Calculated properties

[HSE] NdAgCl4 [I41/a] (remark: 4f levels left out): theoretical band-gap energy = 4.72 eV
[HSE] cristobalite-type germanium dioxide(0 0 1) surface [P4₁2₁2], t_film = 9.1 Å: surface ionization energy = 9.34 eV
[GGA-PBE] rock salt lanthanum arsenide (remark: doubtful): electronic density of states near the Fermi level (within about 0.2 eV) = 0.086 states/eV per atom
[r²SCAN] AlGePr [I4₁md] (remark: 4f moments left out): magnetic moment per atom = 0.00 Bohr magnetons per atom [experiment: saturation moment per atom 0.8167 μB (along c, 2 K, saturation magnetization)]
[PET-OMAD-S (machine-learned potential)] AlB2-type hafnium diboride [P6/mmm]: elastic stiffness constant C44 = 221.1 GPa, Voigt-Reuss-Hill Poisson ratio ν_VRH = 0.148, longitudinal acoustic velocity (polycrystalline average) = 6.656 km s⁻¹, transverse elastic wave velocity in the polycrystal = 4.279 km s⁻¹, Debye temperature from elastic constants = 654.6 K [experiment: Poisson's ratio 0.12 (polycrystal), Debye temperature 550 K]
[r²SCAN] Pt₅SrTe [P4/mmm]: magnetic moment per atom = 0.00 Bohr magnetons per atom
[r²SCAN] thorium digermanide [I4₁/amd]: density = 9.11 g/cc, decomposition energy (negative if stable) = 121 meV atom⁻¹, cohesion energy = 5.12 eV per atom, N(EF) = 0.49 per eV per atom [experiment: ThGe2 (orthorhombic): density 8.64 g/cm³]
[r²SCAN] CdGeTe₄Tl₂ [I-42m]: density = 6.96 g/cc, decomposition energy (negative if stable) = -6 meV atom⁻¹, cohesion energy = 2.62 eV per atom
[LDA] fluorite-type lanthanum dihydride [Fm-3m], +3% biaxial (001) strain at constant perpendicular cell length: lowest optical phonon frequency at Γ (imaginary shown as negative) = 790.2 cm-1
[r²SCAN] germanium selenide, nanosheet (remark: doubtful: it relaxed to a cell whose proportions differ from the given one's by over 8%): lowest optical phonon frequency at Γ (imaginary shown as negative) = 69.05 cm-1
[PBE0] mercury(II) orthoborate [R-3c]: magnetic moment per atom = 0.00 Bohr magnetons per atom
[r²SCAN] Ca₃Gd₂N₁₀Nb₅ [R-3m]: bulk modulus = 214 GPa
[r²SCAN] BeC₂CaO₆ [C2]: clamped-ion permittivity ε∞ computed with the r2SCAN functional = 2.33
[GGA-PBEsol] ceria (CeO2) [Fm-3m], +1% uniaxial strain along [111]: lowest optical phonon frequency at Γ (imaginary shown as negative) = 272.9 cm-1
[r2SCAN+rVV10 with independent particles and HSE06's gap, at long wavelengths] Si2P4O3F2 [P-1]: static birefringence Δn (IPA) = 0.506, static refractive index in the independent-particle approximation = 2.34
[PBEsol] monoclinic-phase HfO₂ after incorporation of 1 nitrogen and 1 silicon atoms and removal of 1 O (defect charge +2, structure no. 845205): energy relative to the starting structure = -1.44 eV
[r²SCAN] A-lanthanum oxide: density = 6.58 g/cc [experiment: density 6500 kg/m³]
[GW (G0W0@PBE)] cubic cadmium sulfide [F-43m]: theoretical band-gap energy = 1.93 eV [experiment: band gap 2.4 eV (sphalerite)]
[r2SCAN+rVV10] cotunnite-type strontium chloride [Pnma]: density = 3.47 g/cc, decomposition energy (negative if stable) = -278 meV atom⁻¹, cohesion energy = 4.45 eV per atom [experiment: SrCl2 (Fm-3m): cohesive energy 4.23 eV per atom (heats of formation); SrCl2 (fluorite, Fm-3m): density 3.052 g/cm³ (300 K, X-ray density)]
[GGA-PBEsol] PoSY₂ [R-3m]: e-ph-limited resistivity at 300 K, minimised over current direction = 43.07 micro-ohm cm, resistivity anisotropy ρ_max/ρ_min = 4.57, phonon contribution to the electrical resistivity at 77 K (Ziman formula) = 9.87 micro-ohm cm, phonon-limited TCR at 300 K = 0.36 % per K, Drude relaxation time at 300 K = 32.9 fs, unscreened plasma energy ħω_p calculated with the PBEsol functional = 1.60 eV
[r²SCAN] B₂MoSc [Pnma]: density = 5.64 g/cc, decomposition energy (negative if stable) = 100 meV atom⁻¹, cohesion energy = 6.09 eV per atom, N(EF) = 0.45 per eV per atom
[r²SCAN] NaPt [P6₃/mmc]: magnetic moment per atom = 0.00 Bohr magnetons per atom
[r²SCAN] ordered Cs₀.₅Na₀.₅H [Cmce]: average volume per atom = 24.7 A^3/atom
[r²SCAN] BaCoF₅ [P2₁]: density = 5.24 g/cc, cohesion energy = 4.70 eV per atom
[HSE] Au₂BaS₄Si [I222]: magnetic moment per atom = 0.00 Bohr magnetons per atom
[GGA-PBE] MgSSeZn [Pmm2]: reciprocal of the direction-averaged inverse hole effective mass = 0.445 m_0
[r2SCAN+rVV10] SmSI-type hafnium nitride chloride: magnetic moment per atom = 0.00 Bohr magnetons per atom
[r²SCAN] GaK₂SbSe₄ [C2]: average volume per atom = 28.9 A^3/atom
[PET-MAD-S 1.6 (machine-learned potential)] orthorhombic AsCu₃S₄, biaxially strained by +1.5% in the (001) plane: strain energy per atom = 4.016 meV atom⁻¹, mean in-plane stress σ∥ (positive = tensile) = 2.307 GPa
[GGA-PBE] NdPtGe [Imm2]: average volume per atom = 21.1 A^3/atom
[GGA-PBEsol] CMo₂Si [P-6m2]: theoretical band-gap energy = 0.00 eV
[r2SCAN+rVV10] Ag2SnTe3 [C2/m]: formation energy from the elements = -0.14 eV per atom